1. Cd2STe (P3m1): PET-OMAD-S (machine-learned potential) frequency of the lowest Γ-point optical mode (negative values denote imaginary frequencies) 28.04 cm⁻¹
2. rock-salt ScSb (Fm-3m), +1% biaxial strain in the (110) plane, other dimensions held: MACE-MPA-0 (machine-learned potential) frequency of the lowest Γ-point optical mode (negative values denote imaginary frequencies) 182.6 cm⁻¹
3. MgCd2S3 (I-4m2, tetragonal): PBEsol frequency of the lowest Γ-point optical mode (negative values denote imaginary frequencies) 49.11 cm⁻¹, lattice thermal conductivity (κxx + κyy + κzz)/3 at 300 K 9.002 W/m-K, basal-plane (⊥ c) lattice thermal conductivity at T = 300 K 10.04 W/m-K, isotropic average of the lattice thermal conductivity tensor at 300 K in the absence of isotopic disorder 9.255 W/m-K
4. FePtB2 (Pmc21): PBEsol frequency of the lowest Γ-point optical mode (negative values denote imaginary frequencies) 90.17 cm⁻¹
5. zinc-blende CdTe (F-43m), -1.5% biaxial strain in the (001) plane: r2SCAN frequency of the lowest Γ-point optical mode (negative values denote imaginary frequencies) 138.5 cm⁻¹
6. CsCl-type MgAg, +4.5% biaxial strain in the (001) plane, other dimensions held: r2SCAN frequency of the lowest Γ-point optical mode (negative values denote imaginary frequencies) 169.3 cm⁻¹, ab-plane electron-phonon resistivity at 300 K 5.209 μΩ-cm, c-axis electron-phonon resistivity at 300 K 5.230 μΩ-cm, λe-ph 0.319, electronic mean free path at T = 300 K 19.35 nm [measured: unstrained MgAg (Pm-3m): resistivity = 4.873 μΩ cm]
7. TiAg3 (P4/mmm, tetragonal): EAM (force field) frequency of the lowest Γ-point optical mode (negative values denote imaginary frequencies) 76.92 cm⁻¹
8. CaMg2Sb2 (P-3m1, trigonal): PBEsol frequency of the lowest Γ-point optical mode (negative values denote imaginary frequencies) 77.59 cm⁻¹, lattice thermal conductivity (κxx + κyy + κzz)/3 at 300 K 4.928 W/m-K, basal-plane (⊥ c) lattice thermal conductivity at T = 300 K 4.933 W/m-K, phonon thermal conductivity along the c-axis at 300 K 4.920 W/m-K, isotropic average of the lattice thermal conductivity tensor at 300 K in the absence of isotopic disorder 4.983 W/m-K [measured: thermal conductivity = 4.55 W/(m K) (polycrystal, 295 K, laser flash)]
9. TiRhAl2 (P4/mmm), on the lattice of TiAgAl2: PBEsol frequency of the lowest Γ-point optical mode (negative values denote imaginary frequencies) 86.76 cm⁻¹
10. cubic strontium chloride, +3% biaxial strain in the (001) plane, other dimensions held: PBEsol frequency of the lowest Γ-point optical mode (negative values denote imaginary frequencies) 121.0 cm⁻¹
11. AlB2-type scandium diboride (P6/mmm, hexagonal), at 1.5 GPa: r2SCAN frequency of the lowest Γ-point optical mode (negative values denote imaginary frequencies) 423.4 cm⁻¹, ab-plane electron-phonon resistivity at 300 K 8.236 μΩ-cm, c-axis electron-phonon resistivity at 300 K 9.192 μΩ-cm, λe-ph 0.317, electronic mean free path at T = 300 K 13.74 nm [measured: ScB2 (P6/mmm) at ambient pressure: resistivity = 55 μΩ cm (293 K, approximate, read from a figure)]
12. calcite-type scandium borate (R-3c, rhombohedral), at 4.5 GPa: PBEsol frequency of the lowest Γ-point optical mode (negative values denote imaginary frequencies) 167.5 cm⁻¹, lattice thermal conductivity (κxx + κyy + κzz)/3 at 300 K 16.16 W/m-K, basal-plane (⊥ c) lattice thermal conductivity at T = 300 K 16.67 W/m-K, phonon thermal conductivity along the c-axis at 300 K 15.13 W/m-K, isotropic average of the lattice thermal conductivity tensor at 300 K in the absence of isotopic disorder 16.28 W/m-K [measured: ScBO3 (R-3c) at ambient pressure: thermal conductivity = 23 W/(m K) (along c, 300 K, absolute steady-state longitudinal heat flow)]
13. wurtzite boron phosphide: PBEsol frequency of the lowest Γ-point optical mode (negative values denote imaginary frequencies) 209.6 cm⁻¹, lattice thermal conductivity (κxx + κyy + κzz)/3 at 300 K 432.9 W/m-K, basal-plane (⊥ c) lattice thermal conductivity at T = 300 K 465.1 W/m-K, phonon thermal conductivity along the c-axis at 300 K 368.4 W/m-K, isotropic average of the lattice thermal conductivity tensor at 300 K in the absence of isotopic disorder 472.2 W/m-K [measured: BP (F-43m): thermal conductivity = 490 W/(m K) (295 K, time-domain thermoreflectance), thermal conductivity = 540 W/(m K); BP (zincblende, F-43m): thermal conductivity = 4.6 W/(cm K), or 460 W/(m K)]
14. LiNiBC (P4/nmm): r2SCAN frequency of the lowest Γ-point optical mode (negative values denote imaginary frequencies) -67.39 cm⁻¹
15. ordered Sc0.5Ga0.5N (R-3m, rhombohedral), at 16 GPa: PBEsol frequency of the lowest Γ-point optical mode (negative values denote imaginary frequencies) 167.9 cm⁻¹, lattice thermal conductivity (κxx + κyy + κzz)/3 at 300 K 20.28 W/m-K, basal-plane (⊥ c) lattice thermal conductivity at T = 300 K 21.86 W/m-K, phonon thermal conductivity along the c-axis at 300 K 17.11 W/m-K, isotropic average of the lattice thermal conductivity tensor at 300 K in the absence of isotopic disorder 20.52 W/m-K
16. CaF2-type nickel disilicide, +4.5% shear strain between [001] and [110]: PBEsol frequency of the lowest Γ-point optical mode (negative values denote imaginary frequencies) 290.4 cm⁻¹, λe-ph 0.291, electronic mean free path at T = 300 K 12.89 nm
17. chalcopyrite CuTlTe2: PBEsol frequency of the lowest Γ-point optical mode (negative values denote imaginary frequencies) 36.63 cm⁻¹
18. Ga2CO (R-3m, rhombohedral): PBEsol frequency of the lowest Γ-point optical mode (negative values denote imaginary frequencies) -187.5 cm⁻¹
19. Zr2NbCN2 (I4mm, tetragonal): PET-OMAD-S (machine-learned potential) frequency of the lowest Γ-point optical mode (negative values denote imaginary frequencies) 155.0 cm⁻¹
20. AlB2-type NbB2 (P6/mmm), +2% uniaxial strain along [11-20]: PET-MAD-S 1.6 (machine-learned potential) frequency of the lowest Γ-point optical mode (negative values denote imaginary frequencies) 377.0 cm⁻¹
21. zircon-type lutetium orthovanadate, at 3 GPa: PET-OMAD-S (machine-learned potential) frequency of the lowest Γ-point optical mode (negative values denote imaginary frequencies) 39.65 cm⁻¹
22. α-boron, at 10 GPa: PBEsol frequency of the lowest Γ-point optical mode (negative values denote imaginary frequencies) 487.7 cm⁻¹, lattice thermal conductivity (κxx + κyy + κzz)/3 at 300 K 133.8 W/m-K, basal-plane (⊥ c) lattice thermal conductivity at T = 300 K 105.7 W/m-K, phonon thermal conductivity along the c-axis at 300 K 189.9 W/m-K, isotropic average of the lattice thermal conductivity tensor at 300 K in the absence of isotopic disorder 157.9 W/m-K [measured: B (phase not stated) at ambient pressure: thermal conductivity = 27 W/(m K) (crystalline), thermal conductivity = 27 W/(m K) (300 K); B (β-B, R-3m) at ambient pressure: thermal conductivity = 27 W/(m K)]
23. SiTiC (Cmmm): PBEsol frequency of the lowest Γ-point optical mode (negative values denote imaginary frequencies) -216.2 cm⁻¹
24. ZrVN2 (R-3m, rhombohedral): LDA frequency of the lowest Γ-point optical mode (negative values denote imaginary frequencies) 169.6 cm⁻¹
25. GaBP2 (P-4m2, tetragonal): optB88-vdW frequency of the lowest Γ-point optical mode (negative values denote imaginary frequencies) 168.1 cm⁻¹
26. cristobalite-type BPO4 (I-4), -1.5% biaxial strain in the (100) plane: PBEsol frequency of the lowest Γ-point optical mode (negative values denote imaginary frequencies) 232.6 cm⁻¹, lattice thermal conductivity (κxx + κyy + κzz)/3 at 300 K 48.49 W/m-K, basal-plane (⊥ c) lattice thermal conductivity at T = 300 K 51.20 W/m-K, phonon thermal conductivity along the c-axis at 300 K 43.07 W/m-K, isotropic average of the lattice thermal conductivity tensor at 300 K in the absence of isotopic disorder 48.72 W/m-K
27. ordered Sn0.5Si1.5Ge3Pb (P31m, trigonal), -2.4% biaxial strain in the (0001) plane: LDA frequency of the lowest Γ-point optical mode (negative values denote imaginary frequencies) 43.05 cm⁻¹
28. HfWC (P3m1): PET-OMat-S (machine-learned potential) frequency of the lowest Γ-point optical mode (negative values denote imaginary frequencies) 120.4 cm⁻¹
29. 1T-HfSe2 (P-3m1), -0.5% biaxial strain in the (0001) plane: r2SCAN+rVV10 frequency of the lowest Γ-point optical mode (negative values denote imaginary frequencies) 105.5 cm⁻¹
30. Al4PN3 (P-43m): LDA frequency of the lowest Γ-point optical mode (negative values denote imaginary frequencies) 244.5 cm⁻¹
31. AgPdSn2 (P-3m1, trigonal): MACE-MPA-0 (machine-learned potential) frequency of the lowest Γ-point optical mode (negative values denote imaginary frequencies) 69.25 cm⁻¹
32. ordered CdS0.5Se0.5 (P-4m2, tetragonal): PBEsol frequency of the lowest Γ-point optical mode (negative values denote imaginary frequencies) 48.16 cm⁻¹, lattice thermal conductivity (κxx + κyy + κzz)/3 at 300 K 9.284 W/m-K, basal-plane (⊥ c) lattice thermal conductivity at T = 300 K 9.420 W/m-K, phonon thermal conductivity along the c-axis at 300 K 9.013 W/m-K, isotropic average of the lattice thermal conductivity tensor at 300 K in the absence of isotopic disorder 9.576 W/m-K